Computed values

Within r2SCAN+U, MnAs$_2$O$_7$ (space group P2$_1$) is found to have a bulk modulus of 66 GPa. BaGaSiF (space group P4/nmm) was studied in SCAN+rVV10, where its density of states within about 0.2 eV of the Fermi level equals 0.126 states/eV per atom. Within HSE06, a slab cut parallel to the (11$\bar{2}$0) plane of RuAgCu$_2$ (ca. 8 Å thick, outermost silver exchanged for magnesium) (remark: doubtful) is found to have a work function of 3.73 eV. Within PBEsol, Pb$_7$Se$_3$Te$_4$ (space group R3m) is found to have a formation energy of -0.44 eV/atom. Within GW (G0W0 from r2SCAN), ErMoO4Cl (space group C2/m) (remark: 4f levels left out) is found to have a theoretical least direct gap of 5.73 eV, a quasiparticle weight at valence top of 0.80 and a quasiparticle weight at conduction bottom of 0.80. Electrons in Zr2Al4C5 (space group R-3m) was studied in HSE06+SOC, where its highest power factor over relaxation time (300 K) equals 0.89 ×10¹⁰ W/(m K² s), its highest power factor over relaxation time (600 K) equals 2.9 ×10¹⁰ W/(m K² s) and its highest power factor over relaxation time (900 K) equals 6.2 ×10¹⁰ W/(m K² s). Within r2SCAN with HSE06 band edges, a manganese-for-magnesium substitution in K$_2$MgH$_4$ (space group I4/mmm) is found to have a transition level above valence band (+3/+1) of 0.82 eV, a transition level below conduction band (+3/+1) of 3.69 eV, a transition level above valence band (+1/0) of 1.85 eV, a transition level below conduction band (+1/0) of 2.66 eV, a transition level above valence band (0/-1) of 4.48 eV and a transition level below conduction band (0/-1) of 0.03 eV. BaYS$_2$ (space group R$\bar{3}$m) was studied in r2SCAN+rVV10, where its wavelength (dip in reflectance) equals 530 nm and its reflectance (dip in reflectance) equals 2 %. YZnGa$_5$ (space group P4/mmm) was studied in r2SCAN, where its permittivity at 633 nm (ε1) equals -22 and its permittivity at 633 nm (ε2) equals 22. Holes in TaAs$_2$ (space group C2/m) was studied in r2SCAN+SOC (remark: The undoped crystal's own electrons and holes change the coefficient by 10 μV/K or more up to 10²⁰ per cm³ at 300 K, up to 10²⁰ at 600 K and up to 10²¹ at 900 K, and the second set's often at heavier doping and lower temperature too. Those values, of which some even have their sign reversed, hang on the overlap, and on giving electrons and holes the same relaxation time. r2SCAN can close a real gap. HSE06 gives these bands no gap), where its Seebeck coefficient at 300 K (doping 1e+18 per cm³) equals 2 μV/K, its Seebeck coefficient at 300 K (doping 1e+19 per cm³) equals 4 μV/K, its Seebeck coefficient at 300 K (doping 1e+20 per cm³) equals 20 μV/K and its Seebeck coefficient at 300 K (doping 1e+21 per cm³) equals 30 μV/K. Cu$_2$Si (space group Immm) was studied in r2SCAN, where its wavelength (dip in reflectance) equals 620 nm and its reflectance (dip in reflectance) equals 64 %. Within r2SCAN, HfPd$_6$Au$_2$ (space group P4$_2$/mnm) is found to have a volume of 15.9 Å³/atom. SrAuCd (space group Pnma) was studied in r2SCAN (remark: metallic, and in good metals electrons carry most of the heat), where its bulk over shear modulus equals 2.70, its longitudinal sound speed equals 3.01 km/s, its transverse sound speed equals 1.50 km/s, its mean sound speed equals 1.68 km/s, its Debye temperature equals 169 K and its minimum lattice thermal conductivity equals 0.38 W/(m K). LaYScAlO$_6$ (space group P4$_2$) (start: HSE06) was studied in G0W0 from HSE06, where its excess of the least direct gap over the band gap by G0W0 from HSE06 equals 0.00 eV. The (411) facet of Ga-1212 (Sr$_2$YCu$_2$GaO$_7$) (top layer O, then O (out of Cu$_2$O$_5$) and Sr) was studied in r2SCAN, where its work function equals 4.32 eV. Nb$_3$Si$_2$ (space group P4/mbm) was studied in HSE06, where its theoretical band gap equals 0.00 eV. MgAl$_4$Te$_7$ (space group P1) was studied in HSEsol, of the electrons alone, at long wavelengths, where its birefringence equals 0.038 and its refractive index equals 2.588. Within r2SCAN, Rb2HgB9Se9 (space group P-1) is found to have a hole mass (at 2° from [011]) of 1.2 m_e, a hole mass (at 12° from [01−1]) of 7.3 m_e and a hole mass (at 11° from the normal to the bc plane) of 15 m_e. CoFeF$_6$ (space group P$\bar{1}$) was studied in r2SCAN+U, where its other spins edge below the valence band top equals 0.41 eV and its other spins edge above the conduction band bottom equals 1.48 eV. Within HSE06, the (11-20) surface of Zn4SSe3 (space group P3m1) (7.9 Å film) is found to have a theoretical band gap of 3.29 eV. Sc$_2$AsSe (space group R$\bar{3}$m) was studied in r2SCAN, where its shear modulus equals 58.6 GPa, its Young's modulus equals 144 GPa, its Poisson ratio equals 0.23, its density equals 4.94 g/cm³, its hydrostatic bulk modulus equals 87.8 GPa and its universal anisotropy index equals 0.45. The (110) facet of VWMoRu (space group F$\bar{4}$3m) (10.8 Å thin film) was studied in HSE06 (remark: doubtful: it includes the strain energy of another functional's geometry), where its surface energy equals 3.00 J/m2. Measurements on NbPSe (Immm) find a volume of 17.15 Å³/atom (diffraction). Within the learned potential PET-MAD, at its own relaxed structure and not DFT's, NbPSe (space group R$\bar{3}$m) is found to have a volume in a learned potential, at its own relaxed structure of 20.38 Å³ per atom, a formation energy in a learned potential, at its own relaxed structures of -0.846 eV per atom and an energy above rivals in a learned potential, at its own relaxed structures of 30 meV per atom. VIrAl$_2$ (space group Fm$\bar{3}$m) was studied in r2SCAN, where its sizes of spin moments (with spin-orbit coupling, V) equals 2.26 μB and its net spin moment (with spin-orbit coupling) equals 2.82 μB per formula unit. Li$_{16}$Tl$_{15}$MgZn$_{16}$S$_{32}$ (space group P1) was studied in r2SCANh, where its volume equals 21.0 Å³/atom. K3NaN4Br2 (space group Cm) (on the lattice of K3NaN4Cl2) was studied in HSEsol, where its density of states within about 0.2 eV of the Fermi level equals 0.274 states/eV per atom. Y$_2$Ir$_2$In$_3$ (space group C2/m) was studied in r2SCAN, where its elastic constant (C46) equals -2.7 GPa. Within r2SCAN+rVV10, SrSnSb (space group Cmcm) is found to have a states at the Fermi level per eV per atom of its element (Sr 4d) of 0.69, a states at the Fermi level per eV per atom of its element (Sn 5s) of 0.098, a states at the Fermi level per eV per atom of its element (Sn 5p) of 0.59, a states at the Fermi level per eV per atom of its element (Sb 5s) of 0.040 and a states at the Fermi level per eV per atom of its element (Sb 5p) of 0.24. Within r2SCAN, Ca$_3$TcO$_6$ (space group R$\bar{3}$) is found to have a theoretical band gap of 0.10 eV. Tc$_8$N (space group P$\bar{3}$m1) was studied in r2SCAN, where its reflectance (450 nm) equals 65 %, its reflectance (550 nm) equals 60 %, its reflectance (633 nm) equals 60 % and its reflectance (650 nm) equals 60 %. cubic CsFeO$_2$ was studied in r2SCAN+U, where its shear modulus equals 22.1 GPa, its Young's modulus equals 60.8 GPa, its Poisson ratio equals 0.38, its density equals 4.71 g/cm³, its hydrostatic bulk modulus equals 82.2 GPa and its universal anisotropy index equals 3.3. Within HSE06, Li3NdTm2Se6 (space group C2/m) (remark: 4f levels left out) is found to have a theoretical least direct gap of 2.91 eV.